Formula; Symmetry; Case; Functional; Volume [Å³/atom]; measured
LiIrSiO4; Imma, no. 74; -; DFT (r2SCAN); 10.0; -
HfTaNbN3; I4mm, no. 107; -; DFT-PBEsol; 10.8; -
C15 LaRu2; -; -; DFT-PBEsol; 18.3; volume = 19.10 Å³/atom (diffraction)
α-LiAlO2; -; -; AM05; 8.1; LiAlO2 (P41212): volume = 10.43 Å³/atom (345 K, diffraction)
L12 YIn3; -; -; PET-OMAD-S (machine-learned potential); 23.8; volume = 24.33 Å³/atom (diffraction)
NiRu2Ga3; P-3m1, no. 164; -; PET-OMAD-S (machine-learned potential); 12.9; -
ordered Si4Sb0.5As0.5; R3m, no. 160; -; r2SCAN+rVV10; 22.2; -
ordered NaInSe0.5S1.5; Cm, no. 8; -; DFT (LDA); 20.6; -
Co2V2O7; C2/m, no. 12; -; r2SCAN+U; 12.0; Co2V2O7 (P21/c): volume = 11.71 Å³/atom (diffraction)
Ba2MnInO5; Ima2, no. 46; -; r2SCAN+U; 15.5; -
alpha-Ti; P63/mmc; at 12 GPa; PET-MAD-S 1.6 (machine-learned potential); 15.6; Ti (P63/mmc) at ambient pressure: volume = 17.64 Å³/atom (diffraction)
NaMoO3; P-1, no. 2; -; r2SCAN+U; 12.7; -
Rb3CrO(CO3)2; P2/m, no. 10; -; r2SCAN+U; 16.7; -
ordered Mg0.5Cd0.5O; Pna21, no. 33; -; DFT (r2SCAN); 13.8; -
GaBr3; P21/c, no. 14; -; r2SCAN+D4; 32.6; volume = 32.76 Å³/atom (diffraction)
AlB2-type HfB2; P6/mmm; at 5 GPa; DFT-PBEsol; 9.6; HfB2 (P6/mmm) at ambient pressure: volume = 9.90 Å³/atom (diffraction)
MnFeTeO6; P42nm, no. 102; -; r2SCAN+U; 10.9; -
Lu2O2S; P-3m1; -; DFT (r2SCAN); 15.4; -
Pd3Sb; I-4, no. 82; -; DFT (r2SCAN); 17.0; -
YIrB; I41md, no. 109; -; DFT (r2SCAN); 16.3; -
Nd3Gd(BO3)4; P1; -; DFT (r2SCAN); 11.9; -
CsCuCl3; P4/m, no. 83; -; r2SCAN+rVV10; 38.7; CsCuCl3 (P6122): volume = 26.94 Å³/atom (diffraction)
Pb2CdF6; P-62m, no. 189; -; hybrid DFT (HSE06); 14.3; -
NiRhAl2; P4/mmm, no. 123; -; BLYP; 13.3; -